When TlSr2Nb3O10 in P4/mmm is calculated with r2SCANh, the magnetic moment is 0.00 μB per atom. When Fe₂Al₂Se₅ in Cm is calculated with r2SCAN+U+rVV10, the magnetic moment is 0.00 μB per atom. We ran r2SCAN meta-GGA on NbCo₂Zn in Fm-3m and found that its magnetic moment is 0.27 μB per atom. We ran r2SCAN+rVV10 on pre-perovskite PbTiO3 in I4/m and found that its magnetic moment is 0.00 μB per atom. We ran DFT (PBEsol) on Ni₅Au in P4/mmm and found that its magnetic moment is 0.46 μB per atom. We ran r2SCAN meta-GGA on Ba₈Al₃ in P-1 and found that its magnetic moment is 0.09 μB per atom. We ran r2SCAN+U+rVV10 on TlCuVCl₅ in C2/c and found that its magnetic moment is 0.25 μB per atom. We ran BEEF-vdW on Ru₂Ag₂Co in R3m (spins parallel) and found that its magnetic moment is 0.33 μB per atom. When L12-ordered CoPt₃ (-3% biaxial strain in the (001) plane) is calculated with r2SCAN+rVV10, the magnetic moment is 0.75 μB per atom. Measurements on unstrained Co0.25Pt0.75 (Pm-3m) find a saturation moment per atom of 0.61 μB. We ran r2SCAN+U on RbNiScF₆ in Imma and found that its magnetic moment is 0.00 μB per atom. We ran r2SCAN meta-GGA on SrCaFeNbO₆ in Cc and found that its magnetic moment is 0.00 μB per atom. We ran SCAN on CrPt₂In in P4/mmm (+1.2% biaxial strain in the (001) plane) and found that its magnetic moment is 0.00 μB per atom. When mcbirneyite (Cu₃V₂O₈) is calculated with r2SCAN meta-GGA, the magnetic moment is 0.00 μB per atom. When Sr2CoGaN in P4/mmm is calculated with r2SCAN meta-GGA, the magnetic moment is 0.00 μB per atom. We ran r2SCAN+U on CrV(P₂O₇)₂ in P1 and found that its magnetic moment is 0.15 μB per atom. When LaAuO in R-3m is calculated with optB86b-vdW, the magnetic moment is 0.00 μB per atom.